First-principles data

At the r²SCAN level, intermetallic V2Mo2Al (space group C2/m) shows a worst-axis ρ_0λ of 25.3 ×10⁻¹⁶ Ω m².
At the r²SCAN level, the yttrium scandium tungsten nitride YScW2N6 (space group C2/c) (calculated at 600 K) shows an a-axis phonon thermal conductivity κ_ph of 4.0 W/m·K, a phonon thermal conductivity along b of 3.0 W/m·K and a κ_lat (c axis) of 5.5 W/m·K.
At the r2SCAN+U level, the iron oxide Fe11O16 (space group R-3m) shows a mass per unit volume of 4.80 g/cm3 and a signed distance to the hull of all other phases (positive above) of 88 meV per atom.
At the r2SCAN with spin–orbit coupling level, intermetallic NbCoRhCu (space group F-43m) shows a Co orbital moment for magnetization along the c axis of 0.049 Bohr magnetons and a cobalt orbital moment m_orb for S ∥ a of 0.046 Bohr magnetons.
At the DFT-LDA level, Ag2MnSnS4 (space group I-4) (remark: doubtful: the gap is so narrow that the bands may be inverted) shows an electron effective mass m* of 0.13 m_e.
According to r²SCAN, C1 O1 Ti4 (space group I41md) has a D(E_F) of 0.35 per eV per atom.
According to HSE, C6 Cd1 N6 Ni1 (space group Fm-3m) has a theoretical smallest direct gap of 5.324 eV.
At the r²SCAN level, the strontium cobalt silicide SrCo3Si7 (space group R-3c) shows an unscreened Drude plasma energy of 2.52 eV, a lowest principal unscreened plasma frequency of 2.05 eV, a lowest plasmon energy of 17.82 eV, a solar-weighted absorptance of an optically thick sample of 50 %, a daylight transmittance of a 10 nm film of 19 % and an energy width ΔE of the hyperbolic window of 0.00 eV.
According to r²SCAN, an intermetallic V2Ru3Be(10-13) slab (space group P-3m1) has a surface energy of 3.23 J m⁻².
According to HSE, intermetallic MgHfPtZn (space group P42/mmc) has a density of electronic states g(E) within roughly 0.4 eV on either side of the Fermi level of 0.348 states/eV per atom.
At the r²SCAN level, an intermetallic Ba13Ca2(023) slab (space group P-1) (outermost layer Ba13Ca2, subsurface Ba13Ca2) shows an electron work function of 2.48 eV.
At the r²SCAN level, Sr2LaAu3 (space group Cmmm) shows a volume of 27.5 A^3/atom.
According to r²SCAN, intermetallic Li3PmBi2 (space group P-3m1) has a real part ε_1 of the complex permittivity for 633 nm light of 8.4 and an imaginary part of the dielectric function at 633 nm of 15.
At the r²SCAN level, intermetallic TiMnFeSn (space group F-43m) shows an on-site magnetic moment m_Ti of -1.08 Bohr magnetons, an on-site magnetic moment m_Mn of 3.60 Bohr magnetons and an on-site magnetic moment m_Fe of 2.74 Bohr magnetons.
At the r2SCAN+rVV10 level, Bi1 Br1 Se1 (space group P63mc) shows an effective mass of holes in the a–b plane of 1.2 m_e and an effective hole mass along the crystallographic c axis of 0.93 m_e.
According to r²SCAN, Ba4NiGa3 (space group Pmm2) has a reflection dip wavelength λ_dip of 740 nm and a reflectance at the dip minimum of 44 %.
According to r2SCAN+U, perovskite TmNiO3 (space group Pnma) has a worst-axis ρ_0λ of 60.1 ×10⁻¹⁶ Ω m² and a transport spin polarization P_t of 100 %.
At the HSE level, the zinc manganese tantalum oxide Zn3Mn2Ta6O20 (space group P1) shows a magnitude of the largest Mn magnetic moment within atomic spheres of 4.19 Bohr magnetons.
According to r2SCAN with HSE06 band edges, Tl on Pb's site in Pb2ZrTiO6 (space group P4mm) (in the growth that favours it most) has a formation energy (charge +1, Fermi level at VBM) of 0.10 eV and a formation energy (charge -1, Fermi level at VBM) of 1.79 eV.
At the r2SCAN shifted to the HSE06 gap level, the strontium tin oxide Sr2Sn3O8 (space group P63mc) shows a direct absorption onset at α = 1 μm⁻¹ of 4.17 eV, a theoretical onset–gap separation (E_onset − E_gap) of 0.52 eV, a direct absorption onset at α = 10 μm⁻¹ of 5.27 eV, a direct contribution to the absorption coefficient at 589 nm of 0.00 per μm and a theoretical maximum power conversion efficiency of a 0.5 μm thick solar cell from direct absorption of 0.0 %.
According to r²SCAN, CuCrTaS4 (space group Imma) has an occupied S 3p band center relative to the Fermi level of -4.58 eV.
At the r²SCAN level, Zn2SiO5 (space group Imm2) shows a formation energy per atom of -1.87 eV per atom.
According to phonons alone in r2SCAN, at 300 K, the scandium zirconium phosphide ScZrP2 (space group P63/mmc) (spin-orbit: if heavy) has a phonon-limited electrical resistivity at 300 K (r2SCAN, including any spin-orbit correction) of 39.61 μΩ cm and an electron mean free path λ (300 K) of 6.7 nm.
At the HSE level, the cesium potassium rubidium oxide Cs3KRb2O6 (space group Imm2) (under biaxial strain of -1.2% in the (001) plane) shows a volume of 24.0 A^3/atom.
At the r²SCAN level, intermetallic CaAu2Al3 (space group C2/m) shows a real part ε_1 of the complex permittivity for 633 nm light of -8.8 and an imaginary part of the dielectric function at 633 nm of 15.
According to r²SCAN, the scandium hafnium niobium nitride Sc4Hf3NbN8 (space group R-3m) (remark: metallic, and in good metals electrons carry most of the heat) has a K/μ of 1.35, a longitudinal speed of sound of 7.65 km s⁻¹, a transverse sound velocity of 4.67 km s⁻¹, a Debye-averaged speed of sound of 5.16 km s⁻¹, a Debye temperature θ_D of 683 K and a minimum lattice thermal conductivity of 1.9 W/m·K.
According to r²SCAN, YAuOSe (space group P4/nmm) has an electron DOS effective mass of 0.23 m_e, a conduction-band effective DOS at 300 K of 2.7e+18 cm⁻³, a gap to the next-higher conduction band of 2.55 eV, an effective hole mass of 0.71 m_e, a density of states effective mass of holes of 2.5 m_e and an effective density of states in the valence band at 300 K of 9.7e+19 cm⁻³.
At the r2SCAN+rVV10 level, amorphous C89H11 at 2.505 g/cm³ (remark: a learned potential made the glass) shows a p of 5.1 GPa.
According to r2SCAN+rVV10, CH3NdO7S (space group P41) has a volume of 10.5 A^3/atom. In the lab, CH3NdO7S (P41) shows a volume of 10.93 Å³/atom (293 K, diffraction).
At the HSE level, Ba5Mn3O12F (space group P63/m) shows a theoretical direct gap E_g^dir of 3.63 eV.
At the r2SCAN with spin–orbit coupling level, WNiP2 (space group P63/mmc) (remark: The undoped crystal's own electrons and holes change the coefficient by 10 μV/K or more up to 10²¹ per cm³ at 300 K, up to 10²¹ at 600 K and up to 10²¹ at 900 K, and the second set's often at heavier doping and lower temperature too. Those values, of which some even have their sign reversed, hang on the overlap, and on giving electrons and holes the same relaxation time. r2SCAN can close a real gap. HSE06 gives these bands no gap) shows an intrinsic Seebeck coefficient at 900 K with DOS scattering of 10 uV/K.
At the r²SCAN level, the iridium indium boride Ir4InB4 (space group P42/n) shows a D(E_F) of 0.19 per eV per atom.